{"formula": "Ag2MgGeTe4", "sg": "I-4", "xc": "r2SCAN+rVV10", "atomic volume [Å³ per atom]": 31.4}
{"formula": "AuPSe4", "sg": "P-1", "xc": "rVV10", "atomic volume [Å³ per atom]": 28.7}
{"formula": "Pb3Se2Te", "sg": "C2/c", "xc": "r2SCAN+rVV10", "atomic volume [Å³ per atom]": 30.8}
{"formula": "rhombohedral sulfur", "case": "at 4 GPa", "xc": "r2SCAN+D3(BJ)", "atomic volume [Å³ per atom]": 19.5, "experimental value": "S (R-3) at ambient pressure: volume = 24.10 Å³/atom (diffraction)"}
{"formula": "CH7ClCuN2O6", "sg": "Pnma", "xc": "r2SCAN+U+rVV10", "atomic volume [Å³ per atom]": 9.5, "experimental value": "volume = 10.00 Å³/atom (150 K, diffraction)"}
{"formula": "Y4RuIn", "sg": "F-43m", "xc": "r2SCAN meta-GGA", "atomic volume [Å³ per atom]": 26.5}
{"formula": "gamma-MoC", "sg": "P-6m2", "case": "-1% uniaxial strain along [1-100]", "xc": "MACE-MPA-0 (machine-learned potential)", "atomic volume [Å³ per atom]": 10.2}
{"formula": "La4Pd3Rh", "sg": "P-1", "case": "-1% biaxial strain in the (001) plane", "xc": "DFT (PBEsol)", "atomic volume [Å³ per atom]": 23.9}
{"formula": "Zr2GeSiS2", "sg": "P-4m2", "xc": "r2SCAN meta-GGA", "atomic volume [Å³ per atom]": 17.4}
{"formula": "Ba8Sb5S", "sg": "I-4", "xc": "r2SCAN+rVV10", "atomic volume [Å³ per atom]": 39.3}
{"formula": "Y3Cu4As4", "sg": "Immm", "xc": "r2SCAN meta-GGA", "atomic volume [Å³ per atom]": 18.4}
{"formula": "PrZn11", "sg": "I4_1/amd", "xc": "r2SCAN meta-GGA", "atomic volume [Å³ per atom]": 15.6}
{"formula": "ordered HfTa0.5Nb0.5Si", "sg": "Pma2", "case": "1 + 1 superlattice", "xc": "r2SCAN meta-GGA", "atomic volume [Å³ per atom]": 17.2}
{"formula": "C7H16F3NO3S", "sg": "P-1", "case": "at 2 GPa", "xc": "HSE06+D3", "atomic volume [Å³ per atom]": 8.3, "experimental value": "C7H16F3NO3S (P-1) at ambient pressure: volume = 10.01 Å³/atom (173 K, diffraction)"}
{"formula": "Ta2NbMn3", "sg": "P4/mmm", "xc": "r2SCAN meta-GGA", "atomic volume [Å³ per atom]": 14.2}
{"formula": "SrAg2Sn2", "sg": "C2/m", "xc": "r2SCAN meta-GGA", "atomic volume [Å³ per atom]": 25.7, "experimental value": "SrAg2Sn2 (I4/mmm): volume = 25.58 Å³/atom (diffraction)"}
{"formula": "SrAgSn2", "sg": "Cmcm", "xc": "r2SCAN meta-GGA", "atomic volume [Å³ per atom]": 26.9}
{"formula": "Ra2LuAg5S6", "sg": "C2/m", "xc": "r2SCAN meta-GGA", "atomic volume [Å³ per atom]": 23.7}
{"formula": "C10H12N2O8S2", "sg": "P-1", "xc": "HSE06+D3", "atomic volume [Å³ per atom]": 10.3, "experimental value": "volume = 10.53 Å³/atom (diffraction)"}
{"formula": "KAlSb4", "sg": "Pnma", "xc": "HSE06 hybrid DFT", "atomic volume [Å³ per atom]": 33.6}
{"formula": "BiInS2", "sg": "P2_1/c", "xc": "HSE06 hybrid DFT", "atomic volume [Å³ per atom]": 27.4}
{"formula": "LaNi2Si", "sg": "R-3m", "xc": "DFT (PBEsol)", "atomic volume [Å³ per atom]": 16.9, "experimental value": "volume = 17.63 Å³/atom (293 K, diffraction)"}
{"formula": "ScAgIn", "sg": "P-62m", "xc": "r2SCAN meta-GGA", "atomic volume [Å³ per atom]": 20.6}
{"formula": "Li2HgSnSe4", "sg": "Pc", "xc": "r2SCAN+rVV10", "atomic volume [Å³ per atom]": 26.0}
{"formula": "TaTe2Se2", "sg": "Pma2", "xc": "DFT (PBEsol)", "atomic volume [Å³ per atom]": 25.4}
{"formula": "Hg3AsS4Br", "sg": "P6_3mc", "xc": "DFT-LDA", "atomic volume [Å³ per atom]": 23.4}
{"formula": "AlB4N5", "sg": "Imm2", "case": "-1% biaxial strain in the (001) plane", "xc": "r2SCAN meta-GGA", "atomic volume [Å³ per atom]": 6.6}
{"formula": "rutile magnesium fluoride", "case": "started as Pnnm", "xc": "r2SCAN meta-GGA", "atomic volume [Å³ per atom]": 10.7, "experimental value": "volume = 10.87 Å³/atom (diffraction)"}
{"formula": "V2W", "sg": "P-3m1", "xc": "r2SCAN meta-GGA", "atomic volume [Å³ per atom]": 14.2}
{"formula": "Ca2Ni3ZnAs4", "sg": "P-4m2", "xc": "r2SCAN meta-GGA", "atomic volume [Å³ per atom]": 16.9}
{"formula": "ZrRhAu2", "sg": "I-4m2", "xc": "r2SCAN meta-GGA", "atomic volume [Å³ per atom]": 17.0}
{"formula": "Sr3TiTaO7", "sg": "Imm2", "xc": "r2SCAN+U", "atomic volume [Å³ per atom]": 13.6}